Task: estimate the PET-OMAD-S (machine-learned potential) result for tetragonal PtS (at 5 GPa).
Answer: lowest Γ-point phonon frequency excluding acoustic modes (imaginary reported as negative) 105.8 cm⁻¹, isotropically averaged linear thermal expansion coefficient (TEC) at 300 K 4.233 10⁻⁶/K, basal-plane linear expansion coefficient α⊥ at 300 K 6.820 10⁻⁶/K, linear thermal expansion coefficient parallel to the c axis at 300 K -0.942 10⁻⁶/K, Grüneisen parameter at 300 K 0.833 and CP(T = 300 K) 43.18 J/(mol K)
In the lab, PtS (cooperite (B17), P42/mmc) at ambient pressure shows a heat capacity of 43.4 J/(mol K) (298 K).

Task: estimate the a learned potential, harmonic, at constant volume, on a structure that the potential relaxed and DFT didn't result for orthorhombic CsCaLaTe3 [Cmcm, #63] (element: Cs).
Answer: harmonic vibrational heat capacity at T = 298 K using a machine-learning force field (MLFF) 145.8 J/(mol K)

Task: estimate the PBEsol, quasi-harmonic to first order, at constant pressure result for hexagonal PrBr [P63/mmc, #194].
Answer: Cp at 300 K (PBEsol) 52.2 J/(mol K)

Q: What does PBEsol, harmonic give for cubic LaOs4Sb12 [Im-3, #204] (element: La)?
A: The PBEsol first phonon gap edge ratio (upper/lower, 1 if gapless) is 1, the PBEsol zero-point energy is 25.2 meV per atom, the phonon entropy at 298 K calculated with the PBEsol functional is 651 J/(mol K), the constant-volume heat capacity at 298 K (PBEsol, harmonic approximation) is 408 J/(mol K), the normalized first moment of the La partial phonon DOS (PBEsol) is 56 cm⁻¹ and the La RMS thermal displacement per Cartesian direction at 298 K from PBEsol is 0.155 Å.

Q: What does PBEsol, harmonic give for rock-salt YbO?
A: The PBEsol first phonon gap edge ratio (upper/lower, 1 if gapless) is 1.76, the PBEsol zero-point energy is 44.1 meV per atom and the phonon entropy at 298 K calculated with the PBEsol functional is 55.0 J/(mol K).

Q: What does DFT-PBEsol give for cubic SrF2 [Fm-3m] (at 6 GPa)?
A: The lowest Γ-point phonon frequency excluding acoustic modes (imaginary reported as negative) is 253.3 cm⁻¹, the isotropically averaged linear thermal expansion coefficient (TEC) at 300 K is 12.21 10⁻⁶/K, the Grüneisen parameter at 300 K is 1.480, the CP(T = 300 K) is 67.47 J/(mol K) and the standard entropy at 298.15 K is 75.15 J/(mol K).
Experimentally, SrF2 (CaF2 structure, Fm-3m) at ambient pressure has a Grüneisen parameter of 1.62 (thermodynamic). Experimentally, SrF2 (Fm-3m) at ambient pressure has a linear thermal expansion coefficient of 19 10⁻⁶/K (295 K) and a heat capacity of 70 J/(mol K) (298 K). Experimentally, SrF2 (cubic, Fm-3m) at ambient pressure has a standard entropy of 82 J/(mol K).

Q: What does PET-OMAD-S (machine-learned potential) give for ZnTe (at 2 GPa)?
A: The isotropically averaged linear thermal expansion coefficient (TEC) at 300 K is 6.046 10⁻⁶/K, the Grüneisen parameter at 300 K is 0.718, the CP(T = 300 K) is 48.00 J/(mol K) and the standard entropy at 298.15 K is 80.36 J/(mol K).
As measured, ZnTe (F-43m) at ambient pressure has a standard entropy of 81.94 J/(mol K) (298.15 K, adiabatic calorimetry). As measured, ZnTe (cubic, F-43m) at ambient pressure has a linear thermal expansion coefficient of 8.19 10⁻⁶/K (283 K) and a heat capacity of 51 J/(mol K) (300 K). As measured, ZnTe (zincblende, F-43m) at ambient pressure has a Grüneisen parameter of 0.07 (low-temperature limit, from thermal expansion).

Task: estimate the PET-OMAD-S (machine-learned potential) result for cubic NbW3 [Fm-3m, #225].
Answer: isotropically averaged linear thermal expansion coefficient (TEC) at 300 K 5.064 10⁻⁶/K, Grüneisen parameter at 300 K 1.606, CP(T = 300 K) 95.16 J/(mol K) and standard entropy at 298.15 K 130.76 J/(mol K)

Task: estimate the r2SCAN, harmonic result for NaGeAsO5 [C2/c].
Answer: first phonon band gap edge ratio from r2SCAN (upper/lower, 1 when there is no gap) 1.06, zero-point energy EZP from r2SCAN phonons 76.3 meV per atom and DFT (r2SCAN) vibrational entropy at T = 298 K 133.6 J/(mol K)

Q: What does DFT-PBEsol give for L12 ScAl3 [Pm-3m, #221] (at 20 GPa)?
A: The lowest Γ-point phonon frequency excluding acoustic modes (imaginary reported as negative) is 307.7 cm⁻¹, the isotropically averaged linear thermal expansion coefficient (TEC) at 300 K is 6.342 10⁻⁶/K, the Grüneisen parameter at 300 K is 1.307, the CP(T = 300 K) is 84.36 J/(mol K) and the standard entropy at 298.15 K is 73.96 J/(mol K).
In the lab, ScAl3 (Pm-3m) at ambient pressure shows a linear thermal expansion coefficient of 16 10⁻⁶/K (polycrystal, 298 to 1173 K, push-rod dilatometry).

Task: estimate the DFT-PBEsol result for tetragonal GaBSb2 [P-4m2, #115].
Answer: lowest Γ-point phonon frequency excluding acoustic modes (imaginary reported as negative) 65.28 cm⁻¹, isotropically averaged linear thermal expansion coefficient (TEC) at 300 K 5.985 10⁻⁶/K, basal-plane linear expansion coefficient α⊥ at 300 K 5.434 10⁻⁶/K, linear thermal expansion coefficient parallel to the c axis at 300 K 7.088 10⁻⁶/K, Grüneisen parameter at 300 K 0.818 and CP(T = 300 K) 87.80 J/(mol K)

Task: estimate the a learned potential, harmonic, at constant volume, on a structure that the potential relaxed and DFT didn't result for LuSiB3O8 [P21/c].
Answer: harmonic vibrational heat capacity at T = 298 K using a machine-learning force field (MLFF) 172 J/(mol K)

Q: What does PBEsol, quasi-harmonic to first order, at constant pressure give for ZrMoC2 [P63/mmc]?
A: The Cp at 300 K (PBEsol) is 71.2 J/(mol K).

Task: estimate the PET-OMAD-S (machine-learned potential) result for tetragonal SnSi5 [I-4m2, #119].
Answer: lowest Γ-point phonon frequency excluding acoustic modes (imaginary reported as negative) 75.59 cm⁻¹, isotropically averaged linear thermal expansion coefficient (TEC) at 300 K 2.185 10⁻⁶/K, Grüneisen parameter at 300 K 0.316, CP(T = 300 K) 126.24 J/(mol K) and standard entropy at 298.15 K 146.46 J/(mol K)

Q: What does a learned potential, harmonic, on a structure that the potential relaxed and DFT didn't give for orthorhombic Tl5Tm2Bi3Te10 [Cmcm, #63] (element: Tl)?
A: The edge ratio ν_high/ν_low of the lowest-lying vibrational band gap predicted by an ML potential (1 for a gapless spectrum) is 1, the zero-point energy from a machine-learned potential is 13.5 meV per atom, the vibrational entropy at 298 K by a learned potential is 1090 J/(mol K), the thallium phonon band centre from a machine-learned interatomic potential is 39 cm⁻¹ and the √⟨u²⟩ per Cartesian direction for Tl at T = 298 K (machine-learned force field) is 0.174 Å.

Task: estimate the PET-OMAD, anharmonic (SCPH), at 300 K (on a structure that the potential relaxed and DFT didn't) result for Na3Bi [Fm-3m] (temperature: 300).
Answer: SCPH atomic volume at 300 K using a machine learning interatomic potential 28.64 A^3/atom and vibrational entropy at 300 K by SCPH in a learned potential 182.0 J/(mol K)
As measured, Na3Bi (P63/mmc) has a standard entropy of 160 J/(mol K) (298 K).

Task: estimate the DFT-PBEsol result for cubic ordered Hf0.75Ti0.25C [Pm-3m, #221].
Answer: isotropically averaged linear thermal expansion coefficient (TEC) at 300 K 5.772 10⁻⁶/K, Grüneisen parameter at 300 K 1.670, CP(T = 300 K) 37.54 J/(mol K) and standard entropy at 298.15 K 36.08 J/(mol K)

Q: What does PET-OMAD-S (machine-learned potential) give for chalcopyrite CuAlTe2?
A: The lowest Γ-point phonon frequency excluding acoustic modes (imaginary reported as negative) is 48.55 cm⁻¹, the isotropically averaged linear thermal expansion coefficient (TEC) at 300 K is 6.844 10⁻⁶/K, the Grüneisen parameter at 300 K is 0.800, the CP(T = 300 K) is 94.28 J/(mol K) and the standard entropy at 298.15 K is 153.96 J/(mol K).
When it is measured, the linear thermal expansion coefficient is 9.13 10⁻⁶/K (chalcopyrite, powder, 298 K, average over directions, (2a+c)/3, X-ray diffraction).

Task: estimate the a learned potential, quasi-harmonic to first order, at constant pressure, on a structure that the potential relaxed and DFT didn't result for tetragonal CaLaTc4Si4 [P4/mmm, #123].
Answer: molar heat capacity Cp at 300 K using a machine-learning force field 224 J/(mol K)

Q: What does DFT-PBEsol give for trigonal ordered Cd0.5Zn0.5S [P3m1, #156]?
A: The lowest Γ-point phonon frequency excluding acoustic modes (imaginary reported as negative) is 56.53 cm⁻¹, the isotropically averaged linear thermal expansion coefficient (TEC) at 300 K is 5.153 10⁻⁶/K, the basal-plane linear expansion coefficient α⊥ at 300 K is 6.285 10⁻⁶/K, the linear thermal expansion coefficient parallel to the c axis at 300 K is 2.889 10⁻⁶/K, the Grüneisen parameter at 300 K is 0.597 and the CP(T = 300 K) is 45.88 J/(mol K).

Q: What does PBEsol, harmonic, at constant volume give for monoclinic CsNaPO3F [P21/m, #11]?
A: The constant-volume heat capacity at 298 K (PBEsol, harmonic approximation) is 132.3 J/(mol K).

Task: estimate the PBEsol+DMFT at 600 K with a fixed double counting result for B2 TiCo (double counting: fixed, kelvin: 600).
Answer: magnetic-ion share of the DMFT DOS at the gap edge where that share is smaller (0 if gapless or if a wide band sets the gap) 0.0 % and electronic heat capacity coefficient by DMFT 10.6 mJ/(mol K²)

Q: What does PBEsol, quasi-harmonic to first order, at constant pressure give for rhombohedral HoHf3TaC5 [R3m, #160]?
A: The Cp at 300 K (PBEsol) is 193 J/(mol K).

Q: What does DFT-PBE give for NaCl-type KH (remark: doubtful)?
A: The isotropically averaged linear thermal expansion coefficient (TEC) at 300 K is 39.96 10⁻⁶/K, the Grüneisen parameter at 300 K is 1.206, the CP(T = 300 K) is 40.02 J/(mol K) and the standard entropy at 298.15 K is 51.76 J/(mol K).
When it is measured, the linear thermal expansion coefficient is 31.9 10⁻⁶/K (295 to 543 K, in situ synchrotron powder XRD) and the heat capacity is 37.9 J/(mol K) (298 K).